{"formula": "La2C2N4O (C2/c, Z = 4, diffraction)", "source": "experimental", "unit-cell volume [Å³]": 498.9}
{"formula": "Ti2N (δ', I41/amd, 12 atoms per cell, 298 K, nominal composition, outside single-phase range)", "source": "experimental", "unit-cell volume [Å³]": 150.9}